[r²SCAN] CuPd2 (P63/mmc, hexagonal): V/N = 14.0 Å³ per atom
[r²SCAN] RuZnSn (Fdd2): V/N = 15.9 Å³ per atom
[r²SCAN] orthorhombic VLaO3 (remark: not the ground state): V/N = 12.1 Å³ per atom [lab value: volume 12.08 Å³/atom (diffraction)]
[PBEsol] Al2C3N6 (R-3c, rhombohedral): V/N = 10.7 Å³ per atom